Computed values

beta-Ga2O3 (space group C2/m) by r²SCAN+rVV10 → calculated band gap 3.04 eV; vs experiment: band gap = 4.9 eV (direct)
monoclinic ZnHfO3 (space group Cm, #8) by PBE → calculated band gap 2.77 eV
rhombohedral CsTlFe2O4 (space group R-3, #148) by r²SCAN+U → calculated band gap 3.25 eV
defect chalcopyrite HgGa2Se4 by DD-r²SCANH with spin-orbit coupling → calculated band gap 1.98 eV; vs experiment: band gap = 1.95 eV (defect chalcopyrite, 298 K)
tetragonal RbS2 (space group I4/mmm, #139) by PBEsol → calculated band gap 0.00 eV
rocksalt SrS, +1% uniaxial deformation along [001] by optB86b-vdW → calculated band gap 2.42 eV; vs experiment: unstrained SrS (rock salt, Fm-3m): band gap = 4.3 eV (indirect)
rhombohedral SnP2S6 (space group R3, #146) by HSE06 → calculated band gap 2.15 eV; vs experiment: band gap = 2.3 eV (layered rhombohedral R3, single crystal, UV-Vis-NIR transmission)
monoclinic SnSi3Ge4 (space group Pm, #6) by HSE06 (remark: doubtful: the step to a band edge, which was taken from another method's bands, may not hold here) → calculated band gap 0.32 eV